Simulation summary

Li₂ZnMnF₆ (space group R-3) was studied in DFT (r2SCAN), where its largest atomic magnetic moment equals 4.25 μ_B, its magnetic polarization J equals 0.00 T and its FM stabilisation energy against the most favourable competing order equals -1 meV per magnetic atom. LaBi2O4Br (space group P4/mmm) was studied in r²SCAN shifted to the HSE06 gap, where its computed E_onset − Eg equals 1.04 eV, its lowest photon energy with direct absorption coefficient α_dir ≥ 10 μm⁻¹ equals 4.12 eV, its direct absorption coefficient at 589 nm equals 0.00 per μm and its η_max of an ideal 0.5 μm thick solar cell (direct transitions only) equals 2.7 %. the R-3m Ba₃Nb₂O₈(0001)/R-3c calcium carbonate (0001) heterointerface was studied in r²SCAN+rVV10 with HSE06 band edges, where its VBO (Ba₃Nb₂O₈ − CaCO₃) equals -0.266 eV and its CBO (Ba₃Nb₂O₈ − CaCO₃) equals -1.21 eV. Within r²SCAN+rVV10, glassy Te₀.₅₉Sb₀.₁₇Ge₀.₁₃Se₀.₁₁ (remark: a learned potential made the glass) is found to have a harmonic vibrational heat capacity per unit mass at 500 K of 0.216 J g⁻¹ K⁻¹ and a harmonic vibrational heat capacity per unit mass at 600 K of 0.217 J g⁻¹ K⁻¹. Mn(Zn) in Sr₂ZnN₂ (space group I4/mmm) was studied in r²SCAN with HSE06 band edges, where its unpaired-spin count for q = +1 equals 2 and its unpaired-spin count for q = -1 equals 4. Cs₂MoOF₅ (space group I4mm) was studied in TASK, where its net magnetization equals 0.1 μB/atom. YBiRu2O7 (space group Imma) was studied in hybrid DFT (HSE06), where its computed band-gap energy equals 1.4 eV. Within DFT (r2SCAN), neutral Hᵢ in potassium hexafluoroiridate(IV) (K₂IrF₆) (space group P-3m1) (27-atom supercell) is found to have a maximum change in position of a host atom of 0.368 Å. Within r²SCAN with HSE06 band edges, Co(Zn) in CaZnSi₂O₆ clinopyroxene (remark: further charges may be stable) is found to have a PL band width W(300 K) for hole capture by the -1 state of 0.73 eV. Within r²SCAN + spin-orbit coupling, Rb₂LiIrF₆ (space group Fm-3m) is found to have a SOC-induced split-off energy of the valence band of 0.74 eV, a valence-band spin splitting Δv of 0.00 meV, a k-linear spin-splitting coefficient of the valence band of 0.00 eV Å, a CB spin splitting of 0.00 meV and a linear spin-splitting coefficient of the conduction band of 0.00 eV Å. Within DFT (r2SCAN), SrSi₂O₅ (space group Cmce) (at T = 300 K) is found to have a lattice thermal conductivity of 6.1 W/(m K), a lattice thermal conductivity without isotope scattering of 6.1 W/(m K), a polycrystalline lattice thermal conductivity (100 nm grain size) of 4.4 W/(m K), a thermal diffusivity α (lattice only) of 2.3 mm²/s, a CV per unit volume of 2.62 MJ/(m³ K) and a mode-heat-capacity-weighted average anharmonic linewidth as a percentage of frequency of 1.6. AgVO3 (space group Fmmm) was studied in DFT (r2SCAN), where its V/N equals 16 Å³/atom. Experiment gives AgVO3 (C2/c) a volume of 14.08 Å³/atom (diffraction). FeNiP₆ (space group C2/m) was studied in DFT (r2SCAN), where its enthalpy of formation equals -0.4 eV/atom. Within r²SCAN+rVV10, glassy Ta₀.₇₇Al₀.₂₃Ox (remark: a learned potential made the glass) is found to have a ρ of 6.70 g/cm³. Ni₂Pt (space group Cmcm) was studied in DFT (r2SCAN), where its shortest Ni–Pt bond length equals 2.55 Å. Within r²SCAN with the coupling to phonons, ScZr₂ (space group Cmcm) (spin-orbit: if heavy) is found to have an electronic heat capacity coefficient calculated with r2SCAN, after any correction for spin-orbit interaction of 16.28 mJ/(mol K²). Within r²SCAN+rVV10, Fr₂LiSmI₆ (space group Fm-3m) (remark: 4f levels left out) is found to have an energy above the hull (EAH) of 0.0 meV/atom, a mass density of 5.27 g/cm³ and an E_form (SOC) of -1.638 eV/atom. Within DFT (r2SCAN), Ag₂Au₈Ge (space group P4/mmm) is found to have an Ag-site Vzz of 0.57 ×10²¹ V/m², a η of the EFG at Ag of 0.00, a Ge-site Vzz of 1.53 ×10²¹ V/m², a η of the EFG at Ge of 0.00, an absolute value of eQV_zz/h at the germanium nucleus of 7.25 MHz and a highest zero-field quadrupole resonance frequency of the Ge nuclei of 1.21 MHz. CH₅ClNO₃PZn (space group P2₁/c) was studied in hybrid DFT (HSE06), where its computed band-gap energy equals 6.7 eV. InGaAl₈As₄P₆ (space group Pm) was studied in WC, where its hole effective mass (harmonic mean over directions) equals 0.271 m₀. Within hybrid DFT (HSE06), H(O) in dysprosia (Dy₂O₃) (space group Ia-3) (remark: further charges may be stable; 4f levels left out) is found to have a charge-state transition level (+/−) referenced to the VBM of 4.90 eV and a charge-state transition level (+/−) under the CBM of 0.59 eV. Within DFT (r2SCAN), CaMgGe (space group Pnma) is found to have an energy above the hull (EAH) of 0.0 meV/atom, a cohesive energy of 3.22 eV/atom and a mass density of 3.28 g/cm³. C₇H₄N₄S (space group P2₁/c) was studied in r²SCAN+rVV10, where its mean net atomic charge of C from Bader analysis equals 0.22 e, its mean net atomic charge of H from Bader analysis equals 0.23 e, its mean net atomic charge of N from Bader analysis equals -0.70 e and its mean net atomic charge of S from Bader analysis equals 0.30 e. Pb₂BiSbO₈ (space group Cmmm) was studied in DFT (r2SCAN), where its V/N equals 14 Å³/atom. Within r²SCAN+rVV10 and r²SCAN, IrSF (space group P3m1) is found to have a wavenumber of the most intense Raman band of 325 cm⁻¹, an area fraction of the most intense Raman line in per cent of 57, a Raman efficiency dS/dΩ of the most intense line of 4700 ×10⁻⁹ per cm per sr, a combined scattering efficiency of all Raman-active modes of 8300 ×10⁻⁹ per cm per sr and a mean ε∞ of 8.62. La₃CuGe (space group C2/m) was studied in DFT (r2SCAN), where its 5d-projected local density of states at the Fermi level per eV per lanthanum atom equals 0.87, its 4f-projected local density of states at the Fermi level per eV per lanthanum atom equals 0.095, its 3d-projected local density of states at the Fermi level per eV per copper atom equals 0.078, its 4s-projected local density of states at the Fermi level per eV per germanium atom equals 0.024 and its 4p-projected local density of states at the Fermi level per eV per germanium atom equals 0.29. Within DFT (r2SCAN), Li₂Sc₂HfS₆ (space group C2/m) is found to have an effective electron mass at 3° to the a direction of 0.51 m₀, a conduction-band effective mass along b of 0.54 m₀ and an electron effective mass along a direction 3° from the reciprocal axis c* of 0.90 m₀. LaCeHgO₂ (space group I4mm) was studied in DFT (r2SCAN), where its computed band gap with SOC equals 0.00 eV. C₅H₆N₆ (space group P2/c) was studied in r²SCAN+rVV10, where its energy above the hull (EAH) equals 254 meV/atom, its cohesive energy equals 4.73 eV/atom and its mass density equals 1.56 g/cm³. YTiNO₂ (space group I2₁2₁2₁) was studied in DFT (r2SCAN) (remark: without LO-TO splitting), where its top zone-centre optical mode equals 882 cm⁻¹. Within DFT (r2SCAN), Nb₂O₃F₃ (space group I2₁3) is found to have a mass density of 3.87 g/cm³, an E_compound − E_competing phases of -29 meV/atom, a cohesive energy of 6.14 eV/atom and a total DOS at the Fermi energy of 0.20 per eV per atom. Y₂RhPtIn₄ (space group Amm2) was studied in DFT (r2SCAN), where its stiffness matrix element C11 equals 117 GPa, its stiffness matrix element C12 equals 96.9 GPa, its stiffness matrix element C13 equals 72.6 GPa, its stiffness matrix element C22 equals 143 GPa, its stiffness matrix element C23 equals 73.5 GPa and its stiffness matrix element C33 equals 143 GPa.